Calculated properties

HSE06 hybrid DFT run on Pt5Se4 in P21/c finished: calculated electronic band gap = 0.00 eV
PBEsol+DMFT run on Ta2CrS6 in P-31m finished: calculated electronic band gap = 0.00 eV
HSE12s run on C₆H₂Br₂N₂O in P2₁2₁2₁, at 4 GPa finished: calculated electronic band gap = 2.41 eV
B3LYP run on Hg4CdSeTe4 in R3m finished: calculated electronic band gap = 0.23 eV
r2SCAN meta-GGA run on Y2NiRh4P3 in P-4m2 finished: calculated electronic band gap = 0.00 eV
HSE06 hybrid DFT run on Cu2CdMnS4 in I-42m finished: calculated electronic band gap = 0.00 eV
HSE06 hybrid DFT run on Cs₂SeBr₄Cl₂ in I4/mmm finished: calculated electronic band gap = 2.54 eV
HSE06 hybrid DFT run on CuRb₂AsO₄ in P2₁/m finished: calculated electronic band gap = 3.51 eV
revPBE0 run on Ga₄In₂AsP₃Sb₂ in C2 finished: calculated electronic band gap = 1.33 eV
PBEsol+DMFT run on MoV4 in I4/m finished: calculated electronic band gap = 0.00 eV
HSE06 hybrid DFT run on ZnMn in P4/mmm, on the lattice of MnAl finished: calculated electronic band gap = 0.00 eV
HSE06 hybrid DFT run on Fe3As2O8 in P-1, -1% biaxial strain in the (001) plane finished: calculated electronic band gap = 2.39 eV
r2SCAN+rVV10's gap plus its shift to 300 K, by r2SCAN's harmonic phonons, and in part a learned potential's expansion of a structure that it relaxed and DFT didn't run on antifluorite K₂Se, on the r2SCAN+rVV10 structure finished: calculated electronic band gap = 1.97 eV
optB88-vdW run on Cu₂Au₃(001) slab in C2/m, 13.4 Å film finished: calculated electronic band gap = 0.00 eV
HSE06 hybrid DFT run on CoGe2Al6 in P-62m finished: calculated electronic band gap = 0.00 eV
G0W0 from r2SCAN run on CsYHgSe3 in Cmcm, on the r2SCAN+rVV10 structure finished: calculated electronic band gap = 2.88 eV; vs observed: band gap 2.54 eV (orthorhombic, single crystal, (001) face, measured on (001) crystal face)
HSE12 run on Zn₂MgS₂Te in Imm2 finished: calculated electronic band gap = 2.35 eV
HSE06 hybrid DFT run on FeAu4Cu3 in Pmmm (remark: doubtful: it relaxed to a cell whose proportions differ from the given one's by over 8%) finished: calculated electronic band gap = 0.00 eV
r2SCAN meta-GGA run on Pd₅ScLaSi₂ in P4/mmm finished: calculated electronic band gap = 0.00 eV
HSE06 hybrid DFT run on Dy₃CeK₃Se₈ in R3̄m (remark: 4f levels left out) finished: calculated electronic band gap = 1.97 eV
r2SCAN+rVV10 run on ReTlNa₂Cl₈ in P2/m finished: calculated electronic band gap = 0.29 eV
DFT (PBEsol) run on Y2HfTaZn12 in P-6m2 finished: calculated electronic band gap = 0.00 eV
WC run on ordered Zr₂BTe₀.₅Se₀.₅ in P6̄m2, on the lattice of Zr4C2TeSe finished: calculated electronic band gap = 0.00 eV
HSE06 hybrid DFT run on SnPbTe₂ in R3m finished: calculated electronic band gap = 0.69 eV
HSE06 hybrid DFT run on Rb₃O₄F in Immm finished: calculated electronic band gap = 2.07 eV
PBEsol+DMFT run on CrGaB2O6 in R-3, +1.5% uniaxial strain along [0001] finished: calculated electronic band gap = 3.22 eV
HSE06 hybrid DFT run on Na3In3IrO8 in R-3m finished: calculated electronic band gap = 1.41 eV
DFT (PBEsol) run on Mo₃O₇F₂ in Amm2 finished: calculated electronic band gap = 0.00 eV
CAM-B3LYP+SOC run on Ag₂KPS₄ in I4̄2m finished: calculated electronic band gap = 5.28 eV; vs observed: optical gap 2.92 eV (at an unstated temperature, from a Tauc plot)
r2SCAN meta-GGA run on IrSrO₆I in P312 finished: calculated electronic band gap = 1.33 eV
HSE06 hybrid DFT run on KLi3Fe(C2O4)3 in C2/c finished: calculated electronic band gap = 2.77 eV
PBEsol+DMFT run on MoWTaSi₆ in Fmm2 finished: calculated electronic band gap = 0.00 eV